Computed values

| formula | symmetry | case | theory | remark | result | measured |
|---|---|---|---|---|---|---|
| PrCr2B6 | Immm | - | r²SCAN | 4f moments left out | log moment slope with log volume 4.70; hydrostatic bulk modulus 198 GPa | - |
| Ga3AlSb4 | P-43m | - | r²SCAN+rVV10 | - | volume 28.6 Å³/atom | - |
| barium oxide | F-43m | - | r²SCAN+D3(BJ)-ATM | without LO-TO splitting | highest zone-center phonon 268 cm-1 | BaO (Fm-3m): highest zone-centre phonon = 146 cm⁻¹ (infrared TO mode) |
| Ba2Pd4GeSb3 | P-4m2 | - | r²SCAN | - | states at the Fermi level 0.52 per eV per atom | - |
| cobalt monoboride | Pnma | - | r²SCAN with spin–orbit coupling | The undoped crystal's own electrons and holes change the coefficient by 10 μV/K or more up to 10²¹ per cm³ at 300 K, up to 10²¹ at 600 K and up to 10²¹ at 900 K, and the second set's often at heavier doping and lower temperature too. Those values, of which some even have their sign reversed, hang on the overlap, and on giving electrons and holes the same relaxation time. r2SCAN can close a real gap. HSE06 gives these bands a gap of 0.11 eV | undoped Seebeck coefficient (c, 300 K) -33 μV/K; undoped Seebeck coefficient (c, 600 K) -28 μV/K; undoped Seebeck coefficient (c, 900 K) -33 μV/K | - |
| CeZnGe | P63/mmc | - | r²SCAN | - | field gradient Vzz (Zn) 2.46 ×10²¹ V/m²; field gradient's asymmetry (Zn) 0.00; quadrupole coupling size (Zn) 7.25 MHz; highest NQR line (Zn) 2.18 MHz; field gradient Vzz (Ge) -4.40 ×10²¹ V/m²; field gradient's asymmetry (Ge) 0.00 | - |
| Y4Al2S | C2/m | - | r²SCAN | - | elastic constant (C11) 73.9 GPa; elastic constant (C12) 59.9 GPa; elastic constant (C13) 50.2 GPa; elastic constant (C22) 94.3 GPa; elastic constant (C23) 43.3 GPa; elastic constant (C33) 132 GPa | - |
| C13H11ClN2OPt | P-1 | - | r²SCAN+rVV10 | - | energy above hull 228 meV/atom; cohesive energy 5.13 eV/atom; density 2.56 g/cm³; formation energy with spin-orbit coupling -0.102 eV/atom | - |
| Ba6InI5 | C2/m | - | r²SCAN+rVV10 | - | states at Fermi level with spin-orbit coupling 0.42 per eV per atom | - |
| Sc2Te5S | Cm | - | rev-vdW-DF2 | doubtful | density of states within about 0.4 eV of the Fermi level 0.305 states/eV per atom | - |
| Ba2SrZn2 | P-3m1 | - | r²SCAN+D4 | - | formation energy -0.08 eV/atom | - |
| Sc2PTe | P63/mmc | - | r²SCAN | - | absorption of a small sphere in water (400 to 700 nm) 13 μm²/μm³; absorption of a small sphere in water (700 to 1350 nm) 7.5 μm²/μm³ | - |
| Ba2HfTiO6 | P4mm | Nb on Ti's site | r²SCAN with HSE06 band edges | further charges may be stable | transition level above valence band (+1/0) 3.54 eV | - |
| amorphous Ge0.43Te0.17S0.4 | - | - | r²SCAN+rVV10 | a learned potential made the glass; its conductivities tend to be high | Cahill-Pohl minimum thermal conductivity at 300 K 0.37 W/(m K); Cahill-Pohl minimum thermal conductivity at high temperature 0.37 W/(m K); longitudinal speed of sound 2.85 km/s; transverse speed of sound 1.61 km/s | - |
| ZnAl6SiN8 | P-42m | - | GGA-PBEsol | - | lowest optical phonon at the zone centre (negative if imaginary) 170.0 cm⁻¹; mean electronic relative permittivity 4.920; mean lattice thermal conductivity at 300 K 56.59 W/(m K); lattice thermal conductivity across the c axis at 300 K 59.36 W/(m K); lattice thermal conductivity along the c axis at 300 K 51.05 W/(m K); mean lattice thermal conductivity at 300 K with a single isotope of each element 59.23 W/(m K) | - |
| TiSn9O20 | C2/m | Sn-site Pm, Wyckoff site 4i, x = 0.2, y = 0, z = 0.2 | r²SCAN with HSE06 band edges | further charges may be stable | emission width at 300 K (electron capture at charge 0) 0.62 eV | - |
| Zr4NiP | P4/mcc | (001) facet, top layer a half layer of NiP, then 4 Zr | r²SCAN | - | work function 4.05 eV | - |
| Nb4Ru5Ir | P-1 | 193Ir Mössbauer spectrum | r²SCAN | - | isomer shift against Ir metal (Ir) 1.34 mm/s | - |
| BaAcFeO4 | I4mm | - | r²SCAN+U | - | energy above hull 0.0 meV/atom; density 7.68 g/cm³; formation energy with spin-orbit coupling -2.857 eV/atom | - |
| Sc2AlSi | Amm2 | - | r²SCAN | - | unscreened plasma energy of free electrons 3.37 eV; least unscreened plasma energy over polarisations 1.90 eV; lowest plasmon 15.06 eV; sunlight absorbed by an opaque piece 50 %; daylight through a 10 nm film 30 %; width of hyperbolic range 0.00 eV | - |
| hexagonal La(0001)/orthorhombic AlGaN2(110) [wurtzite (10-10)] contact, fit 2 | - | - | r²SCAN+rVV10 with HSE06 band edges | this method failed a lab check: a barrier's change between two metals on one substrate | electron barrier 1.55 eV; hole barrier 2.84 eV | - |
| moissanite-6H (silicon carbide) | - | - | HSE | - | calculated band gap 2.92 eV | band gap = 2.9 eV (6H, 298 K) |
| C7H12INO | P-1 | - | r²SCAN+rVV10 | - | distance to the next valence band 0.02 eV | - |
| CsNa3I4 | Cmmm | - | r²SCAN shifted to the HSE06 gap with spin–orbit coupling | - | refractive index at long wavelengths 1.81; electronic permittivity 3.28; refractive index at 589 nm 1.86; birefringence at long wavelengths 0.011; birefringence at 589 nm 0.012; Abbe number 23 | - |
| Cs2RbIrBr6 | Fm-3m | - | r²SCAN+rVV10 | - | mean Bader charge (Cs) 0.87 e; mean Bader charge (Rb) 0.82 e; mean Bader charge (Ir) 0.74 e; mean Bader charge (Br) -0.55 e | - |
| AgGa5Se4S4 | P-42m | - | r²SCAN | - | energy above hull 13 meV/atom; cohesive energy 3.48 eV/atom; density 4.54 g/cm³ | - |
| MgAu2Ga | Fm-3m | under biaxial strain of +2.4% in the (001) plane | GGA-PBEsol | - | volume 16.9 Å³/atom | unstrained MgAu2Ga (P63/mmc): volume = 17.91 Å³/atom (297 K, diffraction) |
| Cd5Te4S | I-4 | temperature: 600, bands: hse06, carriers: electrons, doping: 19 | strained cells' stresses (r²SCAN) | - | longitudinal modulus, as AMSET was given it 63 GPa | - |
| CaThNb2O8 | C2 | - | HSE | - | magnetic moment 0.00 μB/atom | - |
| amorphous Mg0.7Ag0.15Cu0.15 | - | - | r²SCAN | a learned potential made the glass; this method failed its lab check | total thermal conductivity at 300 K 9.56 W/(m K); electronic thermal conductivity at 300 K 9.04 W/(m K); vibrational thermal conductivity at 300 K 0.52 W/(m K) | - |
| NaHoSe2 | R-3m | p-type conduction | HSE | - | Seebeck coefficient at 600 K (doping 1e+18 per cm³) 650 μV/K; Seebeck coefficient at 600 K (doping 1e+19 per cm³) 453 μV/K; Seebeck coefficient at 600 K (doping 1e+20 per cm³) 264 μV/K; Seebeck coefficient at 600 K (doping 1e+21 per cm³) 114 μV/K | - |
| La3Au2Zn4 | C2/m | - | r²SCAN | - | unscreened plasma energy of free electrons 3.99 eV; least unscreened plasma energy over polarisations 3.66 eV; lowest plasmon 12.29 eV; plasmonic quality −ε1/ε2 at 633 nm 0.79; sunlight absorbed by an opaque piece 33 %; daylight through a 10 nm film 36 % | - |